Computed values

Nb$_4$GaSnC$_2$ (No. 187); r²SCAN; ω$_p$ (E ∥ a) 5.6 eV; ω$_p$ (E ∥ c) 2.6 eV
BaBi7Ti6O24 (P1); r²SCAN; opposite-spin valence band edge below the VBM 0.07 eV; opposite-spin conduction band edge above the CBM 2.44 eV
C$_6$H$_7$BrO$_3$ (No. 19), F on the O site (FO), 4a site at (0.18, 0.53, 0.74); r2SCAN+rVV10 with HSE06 band edges (remark: Its formation energy is below zero at every Fermi level, so either the crystal takes up this defect in bulk, or a competing phase that would limit it isn't listed); number of unpaired electrons per defect of charge +1 0.00; number of unpaired electrons per defect of charge 0 1; number of unpaired electrons per defect of charge -1 0.00
ScPtAlSi (No. 12); r²SCAN; Sc 3d partial density of states at the Fermi level per eV per Sc atom 0.53; Pt 5d partial density of states at the Fermi level per eV per Pt atom 0.11; Al 3p partial density of states at the Fermi level per eV per Al atom 0.16; Si 3p partial density of states at the Fermi level per eV per Si atom 0.13
HfTiS$_4$ (No. 12); r2SCAN+rVV10; G 28.5 GPa; Young's modulus of elasticity 69.2 GPa; lateral contraction ratio ν 0.21; mass density 4.70 g/cm^3; bulk modulus under hydrostatic loading 31.0 GPa; universal anisotropy factor A$_U$ 4.9
La2Rh3 (Cmce); r²SCAN; ρλ figure of merit along the worst transport axis 35.5 ×10⁻¹⁶ Ω m²
Mg$_2$Mn(PO$_4$)$_2$ (No. 14); r2SCAN+U and HSE06; optical permittivity ε$_{opt}$ 2.46; ionic dielectric constant 3.34; optical index n 1.57; birefringence 0.021; optical reflectivity at photon energies below E$_g$ 0.049; electronic contribution to the polarizability 12.9 Å³ per formula unit
MgSc$_2$In (No. 123); SG4; ΔH$_f$ -0.3 eV atom⁻¹
CrRhBr$_6$ (No. 5); r2SCAN+U+rVV10; calculated band gap 1.6 eV
CsHoCoSe3 (Cmcm), at 300 K; r2SCAN+rVV10; median phonon MFP for thermal transport 16 nm; median v$_g$ of heat-carrying phonons 1.5 km/s; median heat-carrier lifetime 11 ps
Ce$_5$PuP$_6$ (No. 12); r²SCAN; N(E$_F$) with SOC 1.15 per eV per atom
Ca$_2$HfTiO$_6$ (No. 14), mobile holes (h⁺); r2SCAN + spin-orbit coupling; maximum S²σ/τ at 300 K 12 ×10¹⁰ W/(m K² s); maximum S²σ/τ at 600 K 25 ×10¹⁰ W/(m K² s); maximum S²σ/τ at 900 K 32 ×10¹⁰ W/(m K² s)
Cs$_2$WO$_4$ (caesium tungstate) (No. 62), (001) surface, terminated by O over CsWO, from the bulk band edges; r²SCAN; VBM depth below vacuum 7.1 eV
YPuI$_4$ (No. 10); HSE06; calculated single-spin-channel band gap 3.75 eV
Zn$_3$O(SO$_4$)$_2$ (zinc oxysulphate) (No. 11), mobile holes (h⁺); HSE06 + spin-orbit coupling; maximum S²σ/τ at 300 K 6.5 ×10¹⁰ W/(m K² s); maximum S²σ/τ at 600 K 11 ×10¹⁰ W/(m K² s); maximum S²σ/τ at 900 K 13 ×10¹⁰ W/(m K² s)
MgCu$_5$Ge$_2$ (No. 123); r²SCAN; N(E$_F$) 0.21 per eV per atom
SrPdAg3 (P21/m); r²SCAN; 4d-projected electron count per Pd site in the occupied bands 9.6; occupied Pd 4d band centre relative to E$_F$ -2.42 eV; 4d-projected electron count per Ag site in the occupied bands 9.9; occupied Ag 4d band centre relative to E$_F$ -4.73 eV
HfTiN2S (I4mm), -1% biaxial strain in the (001) plane; LC-ωPBE+SOC; lowest zone-center optical phonon frequency (negative if imaginary) 43.73 1/cm
Rb$_2$Na$_2$ThS$_4$ (No. 12); HSE06; calculated band gap 3.6 eV
Li4FeZrO6 (C2); r2SCAN+U shifted to the HSE06 gap; calculated blueshift of the absorption onset from the bandgap 0.30 eV; direct absorption onset at α = 10 μm⁻¹ 1.98 eV; limiting efficiency of a 0.5-micrometre-thick solar cell based on the direct absorption spectrum 11.6 %
Cs3TlAu6S5 (P31m); r2SCAN+rVV10; elastic constant C$_{11}$ 31.3 GPa; elastic constant C$_{12}$ 14.8 GPa; elastic constant C$_{13}$ 13.9 GPa; elastic constant C$_{33}$ 14.2 GPa; elastic constant C$_{44}$ 10.6 GPa; elastic constant C$_{15}$ -5.2 GPa
NaF (100) (Fm$\bar{3}$m) on top of MgSc$_2$S$_4$ (100) (Fd$\bar{3}$m); r2SCAN+rVV10; work of separation 0.468 J m-2; shortest film–substrate distance 1.94 Å; potential step due to the interface dipole -2.13 eV
chalcopyrite AISe (No. 122), biaxially strained by +1% in the (110) plane; HSE06; calculated lowest direct bandgap 0.950 eV; strain energy per atom 1.312 meV per atom; mean biaxial stress (tension positive) 0.741 GPa; vs experimental value: unstrained AgInSe2 (I-42d): band gap = 1.19 eV (optical transmission edge)
Zr$_2$NiZn$_3$ (No. 194); r²SCAN; average Bader charge of Zr 1.18 e; average Bader charge of Ni -0.87 e; average Bader charge of Zn -0.49 e